First-principles data

crystal	space group	functional	result	experiment
C<sub>26</sub>H<sub>48</sub>Cl<sub>2</sub>P<sub>2</sub>Pd	#1	r2SCAN + spin-orbit coupling	energy separation of the spin-split valence bands 6 meV; spin-splitting coefficient α<sub>VB</sub> 0.07 eV Å; conduction-band spin splitting 0.00 meV	-
lithium thiogallate (LiGaS<sub>2</sub>)	#122	HSE06 hybrid DFT	average volume per atom 20.0 Å^3/atom	LiGaS2 (Pna21): volume 19.90 Å³/atom (diffraction)